Compound & Symmetry & Case & Functional & Remark & Result & observed \\
\hline
Sc$_{2}$H$_{2}$Br$_{3}$Cl & #156 & - & r2SCAN+rVV10 & - & minimum scandium–hydrogen bond distance d$_{min}$ 2.05 angstrom; minimum scandium–chlorine bond distance d$_{min}$ 2.64 angstrom; minimum hydrogen–bromine bond distance d$_{min}$ 2.75 angstrom; minimum scandium–bromine bond distance d$_{min}$ 2.76 angstrom & - \\
Al$_{2}$BiSb & #122 & - & r2SCAN+rVV10 and r2SCAN & - & max. longitudinal piezo coefficient e 0.17 C/m2; longitudinal piezoelectric d constant maximised over direction 2.3 pC/N; maximum shear piezoelectric coefficient d 4.0 pC/N; hydrostatic charge coefficient d$_{h}$ (absolute value) 0.0 pC/N; max. longitudinal piezo voltage constant g 19.2 mV m/N; max. thickness-mode k² 0.2 % & - \\
AlTaS$_{4}$ & #10 & mobile holes (h⁺) & HSE06 + SOC & - & (PF/τ)_max (300 K) 11 ×10¹⁰ W/(m K² s); (PF/τ)_max (600 K) 38 ×10¹⁰ W/(m K² s); (PF/τ)_max (900 K) 69 ×10¹⁰ W/(m K² s) & - \\
monoclinic ferric arsenate & - & - & r2SCAN+U & - & Fe RMS displacement per axis at 298 K 0.077 angstrom; As RMS displacement per axis at 298 K 0.072 angstrom; O RMS displacement per axis at 298 K 0.102 angstrom & - \\
AuCu I & - & [001] axis strained uniaxially by -0.8% & r2SCAN & doubtful: the k-mesh, or the interpolation on it, may be too coarse & lattice constant a 2.817 angstrom; cell parameter along the c axis 3.658 angstrom; largest Cu–ligand distance in the first coordination shell 2.817 angstrom; mean ε$_{trans}$ 0.325 % & unstrained AuCu (P4/mmm): a = 2.8, c = 3.67 Å (X-ray diffraction) \\
WMo & Cmme & (010) surface, 6.7 Å film & r2SCAN & - & surface energy 3.33 J/m^2 & - \\
Mo$_{3}$Nb electrode on amorphous Al$_{2}$O$_{3}$ & - & - & r2SCAN & a learned potential made the glass & vacuum work function of the separated metal slab 3.868 eV; work of separation W$_{sep}$ without relaxation 2.482 J/m^2 & - \\
MoSi2 on Si(001), with segregated Au & - & - & r2SCAN & - & areal energy density of the interface 1.65 J/m^2 & - \\
Ti3CN2 & I4/mmm & (110) surface & r2SCAN & - & work function Φ 3.16 eV & - \\
NiCoFeO$_{4}$ & #74 & T/K = 600 & r2SCAN+U & - & median heat-carrier MFP 60 nm; median speed of heat-carrying phonons 3.8 km s⁻¹; τ$_{median}$ of heat-conducting phonons 14 ps & - \\
Y$_{4}$SnSb$_{2}$Se & #10 & - & r2SCAN+rVV10 & - & real permittivity ε′ at 633 nm 6.9; imaginary part of the relative permittivity at 633 nm 11 & - \\
Er$_{3}$CuGeS$_{7}$ & #173 & - & r2SCAN & - & ε$_{∞}$ 7.10; ionic permittivity 7.76; real part of the refractive index 2.67; refractive index anisotropy (Δn) 0.030; electronic zero-frequency reflectivity R(0) 0.206; electronic contribution to the polarizability 38.4 Å³ per formula unit & - \\
Fr$_{2}$LiGdI$_{6}$ & #225 & - & r2SCAN+rVV10 & - & magnitude of the spin contribution to the gadolinium magnetic moment in the presence of SOC 6.97 Bohr magnetons; net μ$_{spin}$ (SOC) 6.97 μB per formula unit & - \\
LaMg$_{2}$SnSi & #107 & - & r2SCAN & - & lightness in the CIE L*a*b* color space 76; a* (CIELAB colour) 3; b* (CIELAB color) 2; colour coordinate C* (CIELAB) 4 & - \\
Li5GaO4 & Pbca & - & r2SCAN & - & m$_{e}$*[010] 0.57 m₀; electron effective mass along [100] 0.57 m₀; electron effective mass along c 0.58 m₀ & - \\
KCu$_{2}$VBr$_{8}$ & #2 & - & r2SCAN+rVV10 & - & E(VB) − E(VB−1) in the spin channel of the valence-band maximum 0.12 eV & - \\
BaSrAuSb & #216 & n-type conduction & HSE06 + SOC & - & absolute Seebeck coefficient S(T = 900 K) at doping level N = 1e+18 cm⁻³ -338 μV/K; absolute Seebeck coefficient S(T = 900 K) at doping level N = 1e+19 cm⁻³ -455 μV/K; absolute Seebeck coefficient S(T = 900 K) at doping level N = 1e+20 cm⁻³ -272 μV/K; absolute Seebeck coefficient S(T = 900 K) at doping level N = 1e+21 cm⁻³ -117 μV/K & - \\
Tl$_{2}$SrPuCl$_{8}$ & #2 & - & r2SCAN+U & - & Tl 6s orbital occupancy per atom 1.9; centroid of the occupied Tl 6s PDOS (E$_{VBM}$ = 0) -2.85 eV; Tl 6p orbital occupancy per atom 0.7; Pu 6d orbital occupancy per atom 2.2; Pu 5f orbital occupancy per atom 4.8; centroid of the occupied Pu 5f PDOS (E$_{VBM}$ = 0) -2.22 eV & - \\
Ir$_{2}$Pt(100) surface & #139 & 8.2 Å thick layer & HSEsol+SOC & - & DOS within ~0.2 eV of E$_{F}$ 0.811 states/eV per atom & - \\
La6Ir2In & C2/m & - & r2SCAN & - & density of states at the Fermi level with spin-orbit coupling 0.72 per eV per atom & - \\
Te$_{3}$As$_{4}$ & #12 & - & PBEsol+D3 & - & DOS within ~0.4 eV of E$_{F}$ 0.199 states/eV per atom & - \\
CsCdAuS$_{2}$ & #67 & - & rVV10 & - & heat of formation -0.78 eV atom⁻¹ & - \\
CaPdP & #187 & - & r2SCAN & - & imaginary part of the interband dielectric function at 3 eV 6.6; imaginary part of the interband dielectric function at 5 eV 6.4 & - \\
niobium trisulfide-I & - & - & HSE06 + SOC & - & S (undoped, τ ∝ 1/DOS, 600 K) -904 μV/K; S (undoped, τ ∝ 1/DOS, 900 K) -626 μV/K & - \\